DFT results

YPt2Si [Pnma]
functional: r2SCAN
mean interband ε2 from 800 to 2500 nm: 24

Na2AgCrCl6 [P21/c]
functional: r²SCAN+U
electrons per atom (filled shells, Ag 4d): 9.9
band centre from the valence band top (filled shells, Ag 4d): -1.61 eV
electrons per atom (filled shells, Cr 3d): 4.4
band centre from the valence band top (filled shells, Cr 3d): -2.48 eV
electrons per atom (filled shells, Cl 3p): 5.6
band centre from the valence band top (filled shells, Cl 3p): -2.36 eV

o-Zr3N4, phosphorus substituting for nitrogen, 4c site (0.36, 0.25, 0.48), in equilibrium with the host's decomposition products
functional: r²SCAN with HSE06 band edges
formation energy with Fermi level at valence band top (charge +2): 1.42 eV
formation energy with Fermi level at valence band top (charge +1): 2.31 eV
formation energy with Fermi level at valence band top (charge 0): 2.23 eV

Ca4CrN4 [P-1]
functional: r2SCAN
gap slope with pressure: 6.1 meV/GPa
calculated gap slope with log volume: -0.59 eV
calculated least direct gap slope with log volume: 0.75 eV
log moment slope with log volume: 0.38
hydrostatic bulk modulus: 97.1 GPa

SrAg8In3 [R3m]
functional: r2SCAN
colour CIELAB (L*): 89
colour CIELAB (a*): -1
colour CIELAB (b*): 4
colour CIELAB (C*): 5

fluorite-type PtSn2 [Fm-3m]
functional: r2SCAN
lattice constant a: 6.492 Å
density: 10.50 g/cm³
mean distance to the nearest neighbour: 2.811 Å
mean distance from Sn to its 4 nearest neighbours: 2.811 Å
experimental value: a = 6.432 Å (polycrystal, Guinier powder XRD)

Ca3Mg7Rh4 [C2/m]
functional: r2SCAN
absorption of a small sphere in water (400 to 700 nm): 21 μm²/μm³
absorption of a small sphere in water (700 to 1350 nm): 4.8 μm²/μm³

rock-salt LiF (100) deposited on chalcopyrite MgGeP2 (001)
functional: r²SCAN+rVV10
work of separation: 0.383 J/m²
shortest distance across: 1.99 Å
interface dipole: -2.06 eV

MnPd2 [Pnma]
functional: r2SCAN
rms displacement at 298 K (Mn, a): 0.082 Å
rms displacement at 298 K (Mn, b): 0.081 Å
rms displacement at 298 K (Mn, c): 0.080 Å
rms displacement at 298 K (Pd, a): 0.076 Å
rms displacement at 298 K (Pd, b): 0.075 Å
rms displacement at 298 K (Pd, c): 0.077 Å

monoclinic Pt3Si (11-1) deposited on hexagonal MoN (11-20)
functional: r²SCAN+rVV10
work of separation: 3.74 J/m²
shortest distance across: 1.79 Å
contact potential: 1.30 eV

AuSc3O6 [P-1], (100) surface, ending in O over Sc, from the bulk band edges
functional: r2SCAN
surface ionization energy: 5.76 eV

Y2O2(CN2) [P-3m1]
functional: r2SCAN
gap slope with pressure: 14.1 meV/GPa
calculated gap slope with log volume: -1.82 eV
calculated least direct gap slope with log volume: -2.05 eV
hydrostatic bulk modulus: 129 GPa

CuRuI6 [C2/m]
functional: r²SCAN+U+rVV10
electrons per atom (filled shells, Cu 3d): 9.7
band centre from the Fermi level (filled shells, Cu 3d): -3.24 eV
electrons per atom (filled shells, Ru 4d): 6.9
band centre from the Fermi level (filled shells, Ru 4d): -2.59 eV
electrons per atom (filled shells, I 5p): 5.1
band centre from the Fermi level (filled shells, I 5p): -2.33 eV

Y2Ag2Si3 [Cmcm]
functional: r2SCAN
permittivity at 633 nm (ε1): 7.3
permittivity at 633 nm (ε2): 22

PtPd2Cd [P4/mmm]
functional: LDA
density of states within about 0.2 eV of the Fermi level: 0.885 states/eV per atom
mean Fermi velocity: 3.841 10⁵ m/s
shear modulus (Hill average): 51.21 GPa
Young's modulus (Hill average): 141.9 GPa
elastic constant C11: 249.7 GPa
elastic constant C12: 172.1 GPa

CaY2SnC [P4/mmm]
functional: PBEsol
lowest optical phonon at the zone centre (negative if imaginary): 98.16 cm⁻¹

CaAgAsO4 [I-4]
functional: r2SCAN
formation energy: -1.73 eV/atom

HTT La2NiO4
functional: r2SCAN
net magnetic moment: 0.00 μB/atom

AlVO4 [C222_1]
functional: r2SCAN
remark: has imaginary modes
most imaginary phonon frequency: -22 cm-1
highest phonon frequency: 1084 cm-1
highest longitudinal phonon frequency at gamma: 1084 cm-1

fcc Pd (111) deposited on body-centered tetragonal In (110)
functional: r²SCAN+rVV10
work of separation: 3.15 J/m²
shortest distance across: 2.58 Å
contact potential: 1.18 eV

Ti3MnCo4 [R-3m], (01-18)-oriented surface
functional: r2SCAN
surface energy: 2.47 J/m2

Li2NiIn [F-43m]
functional: r2SCAN
density of states within about 0.4 eV of the Fermi level: 0.441 states/eV per atom

ScIrGa2 [P2_1/m]
functional: r2SCAN
width of hyperbolic range: 0.00 eV
mean interband ε2 from 800 to 2500 nm: 29

Nb2OTe4Cl10 [P-1]
functional: r²SCAN+rVV10 shifted to the HSE06 gap
refractive index at long wavelengths: 2.60
electronic permittivity: 6.74
refractive index at 589 nm: 2.18
birefringence at long wavelengths: 0.634
birefringence at 589 nm: 0.582
onset of direct absorption at 1 per μm: 1.62 eV